DFT results

With r2SCAN+rVV10, we obtain for Cu₂ZrBr₆ (R3̄) an energy above the hull (EAH) of 33 meV atom⁻¹, a cohesive energy Ec of 3.57 eV/atom and a mass per unit volume of 4.82 g/cc.
With r2SCAN, we obtain for Hf₃Pd₁₂Au (P4/mmm) an average net Bader charge per Hf atom of 1.85 e, an average net Bader charge per Pd atom of -0.44 e and an average net Bader charge per Au atom of -0.23 e.
Calculations on a (001)-oriented surface of anti-Ruddlesden-Popper Sr₄P₂O (terminated by Sr over P, from the bulk band edges) with r2SCAN+rVV10 yield a surface EA of 1.96 eV.
Calculations on NbIr₂ (Cmcm) with PBEsol yield an electrical resistivity at 300 K of 34.7 uOhm cm.
Calculations on Pt14CuGe (Cmmm) with r2SCAN yield a N(EF) with SOC of 0.85 per eV per atom.
With r2SCAN+rVV10, we obtain for λ-LaBO₃(101) on top of orthorhombic ScAlN₂(010) [wurtzite (10-10)] a W_sep of 1.73 J/m2, a shortest interatomic distance across the interface of 2.16 Å and an interfacial dipole of 0.0536 eV.
As measured, C3H8ON2 (P21212) has a volume of 8.71 Å³/atom (100 K, diffraction). With r2SCAN+rVV10, we obtain for C3H8ON2 (P21212) a V/N of 8.0 Å³/atom.
With r2SCAN, we obtain for LaMg₃Ru (P2₁/m) an EFG Vzz (La) of 23.9 ×10²¹ V/m², an electric field gradient asymmetry η at the lanthanum nucleus of 0.23, a modulus of the lanthanum nuclear quadrupole coupling e²Qq/h of 119 MHz, a frequency of the uppermost La NQR line of 25.4 MHz, an EFG Vzz (Ru) of 15.2 ×10²¹ V/m² and an electric field gradient asymmetry η at the ruthenium nucleus of 0.20.
Calculations on Co₂Be (Pnma) with PBEsol+DMFT at 600 K with a fixed double counting yield a DMFT magnetic-ion character of the band-edge states (lesser of the two edge values, 0 if there is no gap or a broad band defines it) of 0.00 %.
With r2SCAN, we obtain for La₂NiPt₄As₃ (P4̄m2) a magnitude of the Ni spin magnetic moment with spin-orbit coupling of 0.58 Bohr magnetons.
With r2SCAN, we obtain for Sr2ZrIr4Ge3 (P-4m2) an Ir–Ge nearest-neighbor distance of 2.49 Å, a Zr–Ir nearest-neighbor distance of 2.63 Å and a Sr–Ge nearest-neighbor distance of 3.24 Å.
Calculations on Ga4N2AsSb (Pmm2) with PBEsol yield a lowest zone-centre optic mode frequency (negative when imaginary) of -86.51 cm^-1.